Calculated properties

KTaO3 (Pm-3m) (-2.4% biaxial strain in the (001) plane) was studied in GW (G0W0@PBE), where its computed smallest direct gap equals 4.179 eV. As measured, unstrained KTaO3 (Pm-3m) has a smallest direct gap of 4.15 eV (295 K, spectroscopic ellipsometry).

Within LDA (VWN), lithium bismuthate (R-3c, rhombohedral) (with the lattice vectors of LiNbO₃) is found to have a computed smallest direct gap of 1.170 eV. Experiment gives unstrained LiBiO3 (Pccn) an optical gap of 1.7 eV (diffuse reflectance).

Within HSE06@PBE, Cd2ZnSe3 (I-4m2) is found to have a computed smallest direct gap of 1.595 eV. As measured, Cd2ZnSe3 (alloy, P63mc) has a band gap of 1.99 eV (295 K, photoluminescence).

zinc-blende beryllium selenide (F-43m, cubic) was studied in HSE06@PBE, where its computed smallest direct gap equals 5.444 eV. Experiment gives it a smallest direct gap of 5.5 eV (zincblende, direct gap at zone centre).

wurtzite cadmium(II) sulfide (P6₃mc, hexagonal) was studied in HSE06 hybrid DFT, where its computed smallest direct gap equals 2.285 eV. Experiment gives it a band gap of 2.4 eV (greenockite).

Within optB86b-vdW, Cd₂HfGeO₆ (R3, rhombohedral) (under 4 GPa) is found to have a computed smallest direct gap of 2.317 eV.

Within PW91, InGaB₂N₄ (I-4, tetragonal) is found to have a computed smallest direct gap of 2.989 eV.

Within HSE06 hybrid DFT, AlBN2 (P3m1) (+2.4% biaxial strain in the (10-10) plane, other dimensions held) is found to have a computed smallest direct gap of 5.914 eV.

lead difluoride (Fm-3m, cubic) (under 5 GPa) was studied in r2SCAN meta-GGA, where its computed smallest direct gap equals 4.976 eV. In experiments on PbF2 (cubic, Fm-3m) at ambient pressure, the band gap is 5.0 eV.

Within GW (G0W0@PBE), boron nitride (P-6m2, hexagonal) is found to have a computed smallest direct gap of 6.108 eV. Experimentally, BN (hexagonal (layered), P63/mmc) has a smallest direct gap of 6.42 eV (film, 300 K, photocurrent excitation spectroscopy).

Within GW (G0W0@PBEsol), zinc-blende gallium monophosphide (under biaxial strain of +1.5% in the (001) plane) is found to have a computed smallest direct gap of 2.475 eV. As measured, unstrained GaP (F-43m) has a smallest direct gap of 2.76 eV (300 K).

SiSn (P-6m2, hexagonal) was studied in HSE06@PBE (remark: doubtful: the step to a band edge, which was taken from another method's bands, may not hold here), where its computed smallest direct gap equals 0.598 eV.